DFT results

We ran DFT (LDA) on AlGa<sub>2</sub>P<sub>2</sub>Sb [I-4m2, #119] (in the unit cell of Ga<sub>2</sub>AlP<sub>2</sub>As) and found that its computed smallest direct gap is 0.629 eV.
We ran EAM (force field) on B20 PtAl [P213] (at 1.5 GPa) and found that its volume is 15.2 Å³/atom.
When ScY2GaN4 [R-3m] is calculated with AM05, the hole mass (harmonic mean over directions) is 0.556 m_e.
When HgO<sub>2</sub>Sr [R-3m, #166] ((0001) in-plane biaxial strain of +1.5%) is calculated with DFT-PBE, the computed band gap is 2.35 eV.
We ran DFT-PBEsol on BaZn [R-3m, #166] and found that its elastic constant C33 is 53.01 GPa, its elastic constant C44 is 15.17 GPa, its highest zone-centre vibration of the computed cell is 106.8 cm⁻¹, its Poisson's ratio (Hill average) is 0.221, its longitudinal speed of sound in a polycrystal is 2.978 km/s and its transverse speed of sound in a polycrystal is 1.782 km/s.
When AgBa<sub>2</sub>F<sub>6</sub> [I4/mmm, #139] is calculated with DFT-r2SCAN, the computed band gap is 0.00 eV.
We ran r²SCAN+rVV10 on AgSnBSe4 [I-4] and found that its computed band gap is 1.47 eV.
When IrO<sub>4</sub>Pt [Cmmm, #65] is calculated with DFT-PBEsol, the lattice constant a is 6.348 Å, the lattice constant b is 6.385 Å and the lattice constant c is 3.187 Å.
When Ba<sub>4</sub>MnO<sub>5</sub> [P-1, #2] is calculated with r²SCAN+U, the lead of parallel spins over the best other order is -105 meV per magnetic atom.
We ran DFT-HSE06 on AgBi<sub>3</sub>Cs [I4mm, #107] and found that its band gap by HSE06 is 0.00 eV.
We ran DFT-r2SCAN on MnTe<sub>2</sub>Tl [R-3m, #166] and found that its density is 7.35 g/cm³, its cohesive energy is 2.91 eV/atom and its states at Fermi level is 0.404 per eV per atom.
We ran r²SCAN+rVV10 on ordered In<sub>0.5</sub>Al<sub>0.5</sub>Te [I4/mcm, #140] and found that its net magnetic moment is 0.00 μB/atom.
We ran DFT-HSE06 on BeSiSb2 [P-4m2] and found that its computed least direct gap is 0.89 eV and its computed band gap with spin-orbit coupling is 0.18 eV.
When BrIPb [P2<sub>1</sub>/m, #11] is calculated with r²SCAN+rVV10, the static dielectric constant is 17.5.
When HLi<sub>4</sub>N [P3m1, #156] is calculated with DFT-r2SCAN, the quadrupole resonance frequency of ⁷Li is 0.342 MHz and the quadrupole coupling of ⁷Li is 0.684 MHz.
We ran DFT-PBE on hcp La [P6<sub>3</sub>/mmc, #194] and found that its volume is 39.5 Å³/atom. When La (Fm-3m) is measured, the volume is 37.03 Å³/atom (diffraction).
We ran r²SCAN+rVV10 on a sheet of OSn [Pmn2<sub>1</sub>, #31] (thickness of 4 layers) and found that its cleavage energy is 0.38 J/m2.
We ran DFT-PBEsol on B11 TiAg [P4/nmm] and found that its lattice constant a is 2.873 Å, its lattice constant c is 8.032 Å, its density is 7.802 g/cm³ and its mean distance to the nearest neighbour is 2.819 Å. When it is measured, a = 4.11 Å (tP4).
We ran DFT-PBEsol on LaRu<sub>2</sub>Si<sub>2</sub> [I4/mmm, #139] and found that its resistivity at 300 K of a square wire 8 nm wide is 17.8 μΩ cm.
When TiAgAl2 [I-4m2] is calculated with EAM (force field), the volume is 17.3 Å³/atom.
When a sheet of 2H-SnS2 [P-3m1] (3 layers) is calculated with r²SCAN+D3(BJ) (remark: doubtful: it includes the strain energy of another functional's geometry), the cleavage energy is 0.29 J/m2.
When Br<sub>2</sub>ClRb [R3m, #160] is calculated with DFT-r2SCAN, the volume is 33.1 Å³/atom.
We ran rSCAN on CaZnC2O6 [R-3] (remark: doubtful: it includes the strain energy of another functional's geometry) and found that its energy of mixing from CaCO3 and ZnCO3 in the R-3c structure is 0.503 meV/atom.
When KGaCl4 [I-4] is calculated with r²SCAN+rVV10, the net magnetic moment is 0.00 μB/atom.